First-principles data

We ran r2SCAN+rVV10 with HSE06 band edges on the monolayer BiOBr/Cu(111) interface (remark: this method failed a lab check: a barrier's change between two contacts, against spectra) and found that its hole barrier height is 3.49 eV. When Ca4Pt3Bi8 (P-4m2) is calculated with r2SCAN+rVV10, the computed bandgap is 0.00 eV. When In6As5Sb (P3m1) is calculated with DFT-PBEsol, the formation energy per atom is -0.15 eV per atom. When ZrGa2Cl6 (P21/c) is calculated with r2SCAN+rVV10, the formation energy per atom is -1.58 eV per atom. When AcCoH6 (R-3m) is calculated with DFT (r2SCAN), the electron effective mass in the ab plane is 0.66 m_0 and the electron effective mass along the c axis is 0.74 m_0. When MgCaSr3 (C2/m) is calculated with DFT (r2SCAN), the single-crystal elastic constant C46 is -1.0 GPa. When α-Ti3Au is calculated with MS-B86bl, the mean atomic volume is 16.7 Å^3/atom. Measurements on it find a volume of 17.83 Å³/atom (diffraction). When chalcopyrite SnMgP2 is calculated with DFT (r2SCAN), the electron effective mass in the ab plane is 0.19 m_0 and the electron effective mass along the c axis is 0.19 m_0. When Ca8SrSb6 (R-3) is calculated with HSE06 + SOC, the undoped electrical conductivity over relaxation time at 900 K is 0.00086 ×10¹⁸ per Ω m s. We ran DFT (r2SCAN) on V2ZnO6 (P-31m) and found that its energy offset between the first and second valence bands is 0.20 eV. We ran r2SCAN+rVV10 on BiGa4As3 (Amm2) (remark: may be too low, without LO-TO splitting) and found that its ω_max is 267 cm-1. When GaTlSTe (P3m1) ((0001)-plane biaxial strain: +1%) is calculated with r2SCAN+D3(BJ), the density of states N(E) averaged over approximately EF ± 0.2 eV is 0.074 states/eV per atom, the strain-induced change in total energy is 1.229 meV atom⁻¹ and the average in-plane normal stress (+ tensile, − compressive) is 0.720 GPa.